HSEsol run on Ti3RuPd4 [P4/mmm] finished: V/N = 14.5 Å³ per atom
r2SCAN+rVV10 run on Sn2OF5 [#12] finished: V/N = 14.0 Å³ per atom; vs experimental value: volume 14.19 Å³/atom (293 K, diffraction)
r2SCAN+rVV10 with HSE06 band edges run on TiO2(110) [P42/mnm]/ZrSiO4(100) heterojunction finished: valence band lineup (TiO2 measured from ZrSiO4) = 1.35 eV, conduction band lineup (TiO2 measured from ZrSiO4) = -1.76 eV
r²SCAN run on Y2Nb2GeSi [#99] finished: 4p orbital population per Ge atom (occupied states) = 3.1, occupied Ge 4p band centre relative to EF = -2.51 eV, 3p orbital population per Si atom (occupied states) = 3.1, occupied Si 3p band centre relative to EF = -2.51 eV
DD-PBE0 run on rhombohedral LaAlO3 [#167], +2% uniaxial strain parallel to [11-20] finished: theoretical lowest direct bandgap = 5.473 eV; vs experimental value: unstrained LaAlO3 (perovskite, R-3c): band gap 5.6 eV
r²SCAN run on TaMoN on an AlP(001) substrate finished: interfacial energy = 0.46 J m-2
r2SCAN+rVV10 run on C19H13BrO3S [#2] finished: nearest-neighbour C–H distance = 1.08 Å, nearest-neighbour C–O distance = 1.35 Å, C–C nearest-neighbor distance = 1.37 Å, nearest-neighbour O–S distance = 1.44 Å, nearest-neighbour C–Br distance = 1.89 Å
r2SCAN+rVV10 run on Ga2BiAs [#122] (remark: without scattering by electrons) finished: phononic thermal conductivity κph parallel to the crystallographic a axis at 300 K from the BTE at the r2SCAN level = 11.44 W/(m K), b-axis κl at T = 300 K obtained by solving the BTE with the r²SCAN functional = 11.44 W/(m K), c-axis lattice thermal conductivity at 300 K from the Boltzmann transport equation with r2SCAN = 10.40 W/(m K), average LTC at 300 K excluding isotope scattering, from r2SCAN Boltzmann transport calculations = 11.14 W/(m K), LTC in the direction of easiest heat flow at 300 K from the phonon Boltzmann equation at the r2SCAN level = 11.44 W/(m K)
r²SCAN run on YMgCuP2 [#156] finished: ΔE(VB1–VB2) = 0.00 eV
r2SCAN+rVV10 run on Ta2O5(110) with a Cu3Au(111) overlayer (remark: this method failed a lab check: a work of adhesion's change between two substrates) finished: interfacial cleavage energy = 0.99 J m-2, work of adhesion (capped at twice the metal surface energy) = 0.99 J m-2, contact angle = 113 degrees
r2SCAN+U run on ferrotapiolite (FeTa2O6) finished: root-mean-square displacement of iron along the c axis at 298 K = 0.069 Å, √⟨u_⊥c²⟩ of Fe at 298 K = 0.077 Å, root-mean-square displacement of tantalum along the c axis at 298 K = 0.066 Å, √⟨u_⊥c²⟩ of Ta at 298 K = 0.072 Å, root-mean-square displacement of oxygen along the c axis at 298 K = 0.072 Å, √⟨u_⊥c²⟩ of O at 298 K = 0.079 Å
r²SCAN run on K4IO5 [#79] finished: nearest-neighbour I–O distance = 1.84 Å, nearest-neighbour K–O distance = 2.63 Å
r²SCAN run on La3YS6 [#156] finished: a-axis lattice constant = 4.585 Å, lattice parameter c = 14.31 Å, mass per unit volume = 4.448 g/cm3, mean nearest-neighbour distance = 2.837 Å, shortest S–X distance (X in the first shell) = 2.719 Å, maximum first-shell bond length around sulfur = 3.702 Å
r2SCAN + SOC run on Pt3Bi2S2 [I213], electrons (remark: The undoped crystal's own electrons and holes change the coefficient by 10 μV/K or more up to 10²¹ per cm³ at 300 K, up to 10²¹ at 600 K and up to 10²¹ at 900 K, and the second set's often at heavier doping and lower temperature too. Those values hang on the overlap, and on giving electrons and holes the same relaxation time. r2SCAN can close a real gap) finished: maximum S²σ/τ at 300 K = 1.5 ×10¹⁰ W/(m K² s), maximum S²σ/τ at 600 K = 2.6 ×10¹⁰ W/(m K² s), maximum S²σ/τ at 900 K = 2.3 ×10¹⁰ W/(m K² s)
PET-OMAD-S (machine-learned potential) run on Mg4ZnCd3Hg4 [#215], lattice fixed to that of Mg4ZnCd3In4 (remark: without LO-TO splitting) finished: highest Γ-point phonon frequency = 200 cm-1
N12-SX run on LiICl2 [#194], at p = 0.5 GPa finished: theoretical lowest direct bandgap = 2.057 eV, directional harmonic mean hole mass ⟨1/mh*⟩⁻¹ = 0.904 m0, median energy of optical excitations = 9.174 eV
PBEsol+DMFT run on TiNb [#59] finished: largest local d moment surviving at long times in the paramagnet = 0.314 Bohr magnetons, maximum instantaneous local moment of a d shell = 1.766 Bohr magnetons, mass enhancement factor = 1.202
r²SCAN run on CuSbSe [#62], (201) surface plane, top layer Cu, then Sb finished: direction-averaged surface stress (tensile positive) = 0.4 N/m
r²SCAN run on BaAlGe3 [#42] finished: stiffness matrix element C44 = 28.9 GPa, stiffness matrix element C55 = 31.3 GPa, stiffness matrix element C66 = 15.3 GPa
r2SCAN+U run on double perovskite Ba2MnWO6 finished: net magnetization = 0.00 μB/atom
r2SCAN+rVV10+SOC run on W5GeSi4 [P4/mmm] (remark: doubtful: it includes the strain energy of another functional's geometry) finished: formation enthalpy = 0.26 eV atom⁻¹
r2SCAN+rVV10 run on CsRb2Cd2Cl7 [#139] finished: mean net atomic charge of Cs from Bader analysis = 0.88 e, mean net atomic charge of Rb from Bader analysis = 0.88 e, mean net atomic charge of Cd from Bader analysis = 1.23 e, mean net atomic charge of Cl from Bader analysis = -0.73 e
r²SCAN run on Pt12ZnGa3 [#123] finished: formation enthalpy = -0.43 eV atom⁻¹
r2SCAN+rVV10 run on P-3m1 PtSe2(0001) on F-43m ZnS(111)A (remark: this method failed a lab check: work of separation) finished: work of separation (WoS) = 0.49 J m-2